First-principles data

Experimentally, LiAlO2 (P41212) has a thermal conductivity of 13.5 W/(m K) (300 K, experimental value quoted from Ortiz et al.). Calculations on alpha-LiAlO2 [R-3m, no. 166] with PBEsol yield a min. optical phonon freq. at Γ (imag. as negative) of 250.7 cm-1, an orientation-averaged phonon thermal conductivity at 300 K of 22.82 W/mK, a κL perpendicular to c at 300 K of 29.24 W/mK, a phonon thermal conductivity along the c-axis at 300 K of 9.970 W/mK and an average lattice thermal conductivity of the isotopically pure crystal at 300 K of 23.67 W/mK. Calculations on Fe2CoPt5 [P4/mmm, no. 123] with PET-OMat-S (machine-learned potential) yield a min. optical phonon freq. at Γ (imag. as negative) of 69.53 cm-1. With PBEsol, we obtain for RbN3 [P4/mmm, no. 123] (-1.5% (100) biaxial strain) a min. optical phonon freq. at Γ (imag. as negative) of 95.91 cm-1. With MACE-MPA-0+D3(BJ) (machine-learned potential), we obtain for YAlN2 [P3m1] a min. optical phonon freq. at Γ (imag. as negative) of 147.4 cm-1. Calculations on ZrW3N4 [Pm-3m] with r2SCAN yield a min. optical phonon freq. at Γ (imag. as negative) of -382.2 cm-1. Calculations on Ta2RuCu [I4/mmm] with r2SCAN yield a min. optical phonon freq. at Γ (imag. as negative) of 112.0 cm-1. Calculations on AlHfCN [R3m, no. 160] with PBEsol yield a min. optical phonon freq. at Γ (imag. as negative) of 154.4 cm-1. With PBEsol, we obtain for cubic Ca3PCl3 (-3% (001) biaxial strain) a min. optical phonon freq. at Γ (imag. as negative) of 52.72 cm-1, an orientation-averaged phonon thermal conductivity at 300 K of 3.301 W/mK, a κL perpendicular to c at 300 K of 3.705 W/mK, a phonon thermal conductivity along the c-axis at 300 K of 2.493 W/mK and an average lattice thermal conductivity of the isotopically pure crystal at 300 K of 3.356 W/mK. Calculations on TaNbN2 [Pmm2] with PBEsol yield a min. optical phonon freq. at Γ (imag. as negative) of 208.9 cm-1. With PBEsol, we obtain for BeCu2S2 [I4/mmm] a min. optical phonon freq. at Γ (imag. as negative) of -332.0 cm-1. Measurements on InP (zincblende, F-43m) find a thermal conductivity of 0.67 W/(cm K) (300 K, n-type, 7e15 to 2e17 cm-3, macrocrystalline). Measurements on unstrained InP (F-43m) find a thermal conductivity of 68 W/(m K) (300 K, handbook value). Measurements on unstrained InP (cubic, F-43m) find a thermal conductivity of 70 W/(m K). With PBEsol, we obtain for zinc-blende InP [F-43m, no. 216] (+0.75% (001) biaxial strain) a min. optical phonon freq. at Γ (imag. as negative) of 291.5 cm-1, an orientation-averaged phonon thermal conductivity at 300 K of 67.88 W/mK, a κL perpendicular to c at 300 K of 68.03 W/mK, a phonon thermal conductivity along the c-axis at 300 K of 67.58 W/mK and an average lattice thermal conductivity of the isotopically pure crystal at 300 K of 68.61 W/mK. With PBE, we obtain for NbP [I41md, no. 109] (-1.5% axial strain in the [001] direction) a min. optical phonon freq. at Γ (imag. as negative) of 175.2 cm-1.